Formula & Space group & System & Method & Remark & Result & experimental value \\
\hline
LaGeSb & Cmcm & - & r²SCAN+rVV10 & - & real part of the dielectric function at 633 nm 3.0; imaginary part of the dielectric function at 633 nm 13 & - \\
In2B2NAs3 & Amm2 & - & r²SCAN & - & calculated bandgap 0.0 eV & - \\
BiSrO2Cl & Cmcm & - & r²SCAN & without LO-TO splitting & highest Γ-point phonon frequency 574 cm-1 & - \\
Ba2Rh3Ge & R-3m & - & r²SCAN & - & absorptive part of the interband relative permittivity at 0.5 eV 30; absorptive part of the interband relative permittivity at 0.75 eV 28; absorptive part of the interband relative permittivity at 1 eV 24; absorptive part of the interband relative permittivity at 1.25 eV 22; absorptive part of the interband relative permittivity at 1.5 eV 34; absorptive part of the interband relative permittivity at 2 eV 20 & - \\
LaNi2 (100) [Fd-3m]/ZnP2 (001) [P4_32_12] junction & - & - & r²SCAN+rVV10 & - & smallest cross-interface atomic separation 2.12 Å; potential step due to the interface dipole -0.59 eV & - \\
spinel Co2MgO4 & - & (331)-oriented surface, non-spin-polarized & r²SCAN & may be polar & surface energy σ 2.4 J/m^2 & - \\
Cr12Ga2Mn3Se24 & I-4m2 & - & r²SCAN & - & valence-band hole effective mass within the ab plane 3.5 m₀; hole effective mass along the c axis 3.0 m₀ & - \\
Pb5In4Ca & P4/mmm & - & r²SCAN & - & mass per unit volume 8.93 g/cc; energy above the convex hull of competing phases 30 meV/atom; cohesive energy Ec 2.72 eV atom⁻¹; density of states at the Fermi level 0.49 per eV per atom & - \\
TlLiO & R-3m & - & DFT-LDA & doubtful & hole effective mass (harmonic mean over directions) 0.806 m₀ & - \\
CrCs2O4 & Pnma & - & r²SCAN & - & ω_max 961 cm-1; highest zone-center longitudinal optical phonon frequency 961 cm-1; phonon band center 311 cm-1; Debye temperature ΘD based on the mean phonon frequency ⟨ω⟩ 597 K; widest phononic band gap 490 cm-1; ZPVE 57.9 meV/atom & - \\
ScxV1−xN (x = 0.25) & Fm-3m & substitutionally disordered alloy & r²SCAN & - & average sphere-integrated spin moment magnitude per V atom 1.11 Bohr magnetons & - \\
R-3m KLaS2(10-14) on P42/mnm SnO2(101) & - & - & r²SCAN+rVV10 & - & work of separation (WoS) 0.959 J/m^2; smallest cross-interface atomic separation 2.40 Å; potential step due to the interface dipole -1.78 eV & - \\
CuRh4Ta3 & Pmma & - & r²SCAN & - & average volume of tantalum atoms by Bader partitioning 13.3 Å3; average volume of rhodium atoms by Bader partitioning 16.9 Å3; average volume of copper atoms by Bader partitioning 11.8 Å3 & - \\
NbS on a ZnO (0001) substrate & - & - & r²SCAN with HSE06 band edges & this method failed its lab check & ΦBn -0.19 eV; ΦBp 2.69 eV & - \\
Ca2MgPt2Sn3 & Cm & - & r²SCAN & - & real part of the dielectric function at 633 nm -0.76; imaginary part of the dielectric function at 633 nm 18 & - \\
Sc6SiP2Te3 & C2/m & - & r²SCAN & - & second-order elastic constant C44 72.9 GPa; second-order elastic constant C55 49.5 GPa; second-order elastic constant C66 43.9 GPa; second-order elastic constant C15 13.6 GPa; second-order elastic constant C25 -7.5 GPa; second-order elastic constant C35 -5.9 GPa & - \\
InCaNaF6 & P3 & - & GGA-PBEsol & - & volume per atom 12 A^3/atom & - \\
GaBaSbS4 & P2_1/m & - & r²SCAN+rVV10 & - & energy above hull (E_hull) 82 meV/atom; cohesive energy Ec 4.04 eV atom⁻¹; mass per unit volume 4.04 g/cc; formation energy per atom including spin-orbit coupling -1.126 eV atom⁻¹ & - \\
PbCsBr3 & R-3c & (0001) biaxial strain, ε = -1.5% & DFT-LDA & - & volume per atom 37 A^3/atom & unstrained PbCsBr3 (Pnma): volume = 39.66 Å³/atom (293 K, diffraction) \\
C21H44LiN3Si2 & P1 & - & r²SCAN+rVV10 & - & CBM effective mass 1.10 m₀ & - \\
TlInS2 (0001) [P6_3/mmc]/SrZnF4 (112) [I4_1/a] junction & - & - & r²SCAN+rVV10 & - & work of separation (WoS) 0.203 J/m^2; smallest cross-interface atomic separation 2.86 Å; potential step due to the interface dipole 0.837 eV & - \\
Sc2O & P-3m1 & - & DFT-LDA & doubtful: it includes the strain energy of another functional's geometry & E_form -2.2 eV atom⁻¹ & - \\
Ba4Hf3O10 & I4/mmm & self-trapped electron & r²SCAN & no self-trapped carrier was found & E_trap 0.00 eV & - \\
PdCoP & Pnma & - & r²SCAN & - & magnetic moment per atom 0.0 μB/atom & - \\